Computed values

formula & space group & system & theory & remark & result & experiment \\
\hline
HfZrS6 & Pm & holes & HSE06 with spin–orbit coupling & - & maximum power factor per unit relaxation time (PF/τ) at 300 K 16 ×10¹⁰ W/(m K² s); maximum power factor per unit relaxation time (PF/τ) at 600 K 34 ×10¹⁰ W/(m K² s); maximum power factor per unit relaxation time (PF/τ) at 900 K 53 ×10¹⁰ W/(m K² s) & - \\
orthorhombic AgBaScSe2Te & Cmc2_1, #36 & - & DFT (r2SCAN) & - & hole effective mass m_h* harmonically averaged over directions 0.579 mₑ; highest phonon frequency at q = 0 for the cell used in the calculation 222.4 cm-1; alloy formation enthalpy from the Cmcm parent compounds BaScAgSe3 and BaScAgTe3 4.868 meV/atom & - \\
tetragonal Ag4Zn5(100) surface & I4/mmm, #139 & 16.5 Å film & OFR2 & doubtful: it includes the strain energy of another functional's geometry & specific surface energy 1.1 J/m2 & - \\
skutterudite Ge3Ir2S3 & - & - & DFT (r2SCAN) & - & shear modulus of elasticity 87 GPa; modulus of elasticity in tension 215 GPa & - \\
orthorhombic Ce3Cl4EuO4 & Pmm2, #25 & - & r²SCAN+U & - & saturation magnetisation μ_0M_s 0.47 T; spin polarization at E_F 100 % & - \\
double perovskite Ca2CrO6Sb & - & - & r²SCAN+U & - & vibrational contribution to the free energy at 50 K 67 meV/atom; vibrational contribution to the free energy at 100 K 66 meV/atom; vibrational contribution to the free energy at 200 K 59 meV/atom; vibrational contribution to the free energy at 298 K 44 meV/atom; vibrational contribution to the free energy at 600 K -37 meV/atom; vibrational contribution to the free energy at 1000 K -200 meV/atom & - \\
hexagonal NY & P6_3/mmc, #194 & - & GLLB-SC & - & computed band gap 2.4 eV & NY (Fm-3m): band gap = 1.5 eV \\
trigonal Pt3Sc2Sn & P-3m1, #164 & - & DFT (r2SCAN) & - & cell parameter a 4.622 Å; lattice parameter c 11.55 Å; crystallographic density D_x 12.34 g/cm^3; average nearest-neighbour interatomic distance 2.786 Å; minimum interatomic distance 2.782 Å & - \\
Cs3TlU2Te6 & C2/m & - & r²SCAN+rVV10 & - & net spin moment 0.3 μB per atom & - \\
Cu6Sn5 & C2/c & (010) surface & DFT (r2SCAN) & - & work function φ 4.4 eV & - \\
Au(111) on WO3(−101) (monoclinic tungsten trioxide structure) & - & - & r²SCAN+rVV10 & - & interfacial distance 2.28 Å & - \\
hexagonal Al2Ir3Sr & P6/mmm, #191 & - & DFT-PBEsol & - & volume per atom 17 Å3/atom & - \\
Cr3Si-type Mo3Si & - & - & DFT (LDA) & - & volume per atom 14 Å3/atom & volume = 14.58 Å³/atom (diffraction) \\
crystalline TaW/amorphous HfO2 interface & - & - & r²SCAN with HSE06 band edges & a learned potential made the glass; doubtful & Schottky barrier to the valence band 3.972 eV & - \\
tetragonal BiOS & I4/mmm, #139 & - & r²SCAN+rVV10 & - & m_n* parallel to the (001) plane 0.24 mₑ; m_e*[001] 1.6 mₑ & - \\
monoclinic AgF4Zn & P2_1/c, #14 & - & DFT (r2SCAN) & - & spacing between the uppermost valence band and the next one of like spin 0.02 eV & - \\
tetragonal Bi2PbZn & I-42d, #122 & - & HISS & - & softest optical mode frequency at q = 0 (negative if unstable) 28.33 cm-1 & - \\
interface of In0.5625Al0.25Ga0.1875As with InPSb (12.5% Sb), strained to InP (001) & - & - & HSE06 with spin–orbit coupling & - & conduction band offset (InP0.875Sb0.125 relative to In0.5625Al0.25Ga0.1875As) -0.023 eV; valence band offset (In0.5625Al0.25Ga0.1875As relative to InP0.875Sb0.125) -0.034 eV; computed energy gap of In0.5625Al0.25Ga0.1875As 0.981 eV; computed energy gap of InP0.875Sb0.125 0.925 eV & - \\
monoclinic AuCa4Rh & C2/c, #15 & - & DFT (r2SCAN) & - & DOS(E_F) 0.52 per eV per atom & - \\
monoclinic CaGe3Se4 & Pm, #6 & - & r²SCAN+rVV10 & - & EFG V_zz (Ca) 1.27 ×10²¹ V/m²; η_Q(Ca) 0.58; unsigned quadrupole coupling constant (QCC) of Ca 1.26 MHz; highest-frequency Ca NQR line 0.259 MHz & - \\
monoclinic PbSe3SrTeZn2 & Pm, #6 & - & DFT-PBEsol & - & softest optical mode frequency at q = 0 (negative if unstable) 36.63 cm-1; average electronic part of the relative permittivity 8.737; long-wavelength index of refraction (isotropic average) 2.956 & - \\
hexagonal TbAg3(CN)6·3H2O & P6_3/mcm, #193 & - & hybrid DFT (HSE06) & 4f levels left out & computed band gap 3.2 eV & - \\
GaAs/AlP0.8125Sb0.1875 on GaAs(001) & - & - & HSE06 with spin–orbit coupling & - & valence band offset (GaAs relative to AlP0.8125Sb0.1875) 0.449 eV; computed energy gap of GaAs 1.304 eV; computed energy gap of AlP0.8125Sb0.1875 1.522 eV & - \\
cubic CsLiMoO4 & - & - & r²SCAN with spin–orbit coupling & - & hole-band spin splitting 0.00 meV; CB spin splitting 0.00 meV; spin-splitting coefficient α for conduction electrons 0.08 eV Å & - \\